Simulation summary

Nb2 O8 Sr1 Ti1 (C2/m, no. 12), fixed SrGeNb2O8 cell; r2SCAN meta-GGA; lowest q = 0 optical phonon frequency ν_opt (minus sign if imaginary) 30.27 cm^-1
YAuAgIn (F-43m); PET-OMat-S (machine-learned potential); lowest q = 0 optical phonon frequency ν_opt (minus sign if imaginary) 71.76 cm^-1
CaZn3Ga (I4mm); PET-OMat-S (machine-learned potential); lowest q = 0 optical phonon frequency ν_opt (minus sign if imaginary) 59.98 cm^-1
Hf1 O6 Sc2 Sr1 (P-3m1, no. 164); DFT (PBEsol); lowest q = 0 optical phonon frequency ν_opt (minus sign if imaginary) 60.08 cm^-1; ⟨ε_∞⟩ 4.341; isotropically averaged refractive index n(λ → ∞) 2.084; double refraction (n_e − n_o) 0.083
Al1 Ge2 La1 Pt1 (I4mm, no. 107), fixed LaPtGe2Si cell; r2SCAN meta-GGA; lowest q = 0 optical phonon frequency ν_opt (minus sign if imaginary) 80.70 cm^-1
FeSi2 (P4/mmm), -2.4% biaxial strain in the (001) plane, other dimensions held; rev-vdW-DF2; lowest q = 0 optical phonon frequency ν_opt (minus sign if imaginary) 232.6 cm^-1
n = 3 Ruddlesden–Popper Sr4Ti3O10, (001) in-plane biaxial strain of -0.5%; r²SCAN+D3(BJ); lowest q = 0 optical phonon frequency ν_opt (minus sign if imaginary) 75.86 cm^-1; ⟨ε_∞⟩ 5.094; isotropically averaged refractive index n(λ → ∞) 2.257; double refraction (n_e − n_o) -0.043; vs lab value: unstrained Sr4Ti3O10 (I4/mmm): electronic permittivity = 4.7 (powder, infrared reflectivity fit)
AlNbO4 (Pnc2), +2.4% uniaxial strain along [100], other dimensions held; HSE06 hybrid DFT; lowest q = 0 optical phonon frequency ν_opt (minus sign if imaginary) 139.9 cm^-1
Pt2 Sc1 Sn1 (I4/mmm, no. 139); PET-OMAD-S (machine-learned potential); lowest q = 0 optical phonon frequency ν_opt (minus sign if imaginary) 36.51 cm^-1
In1 Ir7 (Fm-3m, no. 225); DFT (PBEsol); lowest q = 0 optical phonon frequency ν_opt (minus sign if imaginary) 85.53 cm^-1
indium antimonide-IV (Cmcm, no. 63), +1.2% [001] uniaxial strain; MACE-MPA-0 (machine-learned potential) (remark: doubtful: it relaxed to a cell whose proportions differ from the given one's by over 8%); lowest q = 0 optical phonon frequency ν_opt (minus sign if imaginary) 14.38 cm^-1
Au1 Cu1 I4 Rb1 Tl1 (C2, no. 5), +1% [100] uniaxial strain; HSE06 hybrid DFT; lowest q = 0 optical phonon frequency ν_opt (minus sign if imaginary) 18.80 cm^-1
Cu1 La8 Sn2 (P-1, no. 2); r2SCAN meta-GGA; lowest q = 0 optical phonon frequency ν_opt (minus sign if imaginary) 20.71 cm^-1
beta-V2O5 (P21/m); rVV10; lowest q = 0 optical phonon frequency ν_opt (minus sign if imaginary) 88.27 cm^-1
zinc aluminum selenide (I-42m, no. 121), +2% biaxial (110) strain at constant perpendicular cell length; HSE06 hybrid DFT; lowest q = 0 optical phonon frequency ν_opt (minus sign if imaginary) 91.21 cm^-1
Mn2CoAl (F-43m), +3% biaxial strain in the (110) plane; PET-OMat-S+D3(BJ) (machine-learned potential); lowest q = 0 optical phonon frequency ν_opt (minus sign if imaginary) 213.4 cm^-1
Na1 O1 Rb5 S1 Te1 (P4mm, no. 99); DFT (PBEsol); lowest q = 0 optical phonon frequency ν_opt (minus sign if imaginary) 34.78 cm^-1
ordered Sn0.1Ge0.3Si0.6 (R3m, no. 160), +2.4% biaxial (0001) strain at constant perpendicular cell length; DFT (PBEsol); lowest q = 0 optical phonon frequency ν_opt (minus sign if imaginary) 48.17 cm^-1
TlSbCl6 (C2/m); r2SCAN meta-GGA; lowest q = 0 optical phonon frequency ν_opt (minus sign if imaginary) 18.73 cm^-1; ⟨ε_∞⟩ 3.104; isotropically averaged refractive index n(λ → ∞) 1.762
S2 Sb2 Te1 (R3m, no. 160); DFT-LDA; lowest q = 0 optical phonon frequency ν_opt (minus sign if imaginary) 51.24 cm^-1
Al1 Hf1 Ir1 (F-43m, no. 216); r2SCAN meta-GGA; lowest q = 0 optical phonon frequency ν_opt (minus sign if imaginary) 136.8 cm^-1
Ag8 Pt1 (I4/mmm, no. 139); DFT (PBEsol); lowest q = 0 optical phonon frequency ν_opt (minus sign if imaginary) 95.45 cm^-1
Bi2 Mg4 O1 (I4/mmm, no. 139); MACE-MPA-0 (machine-learned potential); lowest q = 0 optical phonon frequency ν_opt (minus sign if imaginary) 54.74 cm^-1
3R-MoS2 (R3m), +1% uniaxial strain along [1-100]; GFN1-xTB (tight binding) (remark: doubtful: it relaxed to a cell whose proportions differ from the given one's by over 8%); lowest q = 0 optical phonon frequency ν_opt (minus sign if imaginary) 236.4 cm^-1
Ti2ZnGe (I4/mmm); HSE12; lowest q = 0 optical phonon frequency ν_opt (minus sign if imaginary) 180.2 cm^-1
Br1 I2 Sc1 (C2/m, no. 12); DFT-LDA; lowest q = 0 optical phonon frequency ν_opt (minus sign if imaginary) 34.48 cm^-1
Cu1 Mo1 Pt2 (I4/mmm, no. 139); EAM (force field); lowest q = 0 optical phonon frequency ν_opt (minus sign if imaginary) 102.3 cm^-1
Y1 Zr3 (Pmm2, no. 25); DFT (PBEsol); lowest q = 0 optical phonon frequency ν_opt (minus sign if imaginary) 74.83 cm^-1; λ_ep 0.413; average distance an electron travels between collisions at 300 K 4.628 nm
Ge2 Nb1 V2 Zr1 (P4mm, no. 99); HSEsol; lowest q = 0 optical phonon frequency ν_opt (minus sign if imaginary) 109.1 cm^-1
ordered CdS0.25Se0.75 (Pmn2_1, no. 31), pressure: 1.5 GPa; HSE06 hybrid DFT; lowest q = 0 optical phonon frequency ν_opt (minus sign if imaginary) 34.64 cm^-1
Zr3Mg (Pmmm); HSE06 hybrid DFT; lowest q = 0 optical phonon frequency ν_opt (minus sign if imaginary) 104.1 cm^-1
Al2 In2 N1 P3 (Amm2, no. 38), (001) in-plane biaxial strain of -3%; MACE-MPA-0+D3(BJ) (machine-learned potential); lowest q = 0 optical phonon frequency ν_opt (minus sign if imaginary) 49.54 cm^-1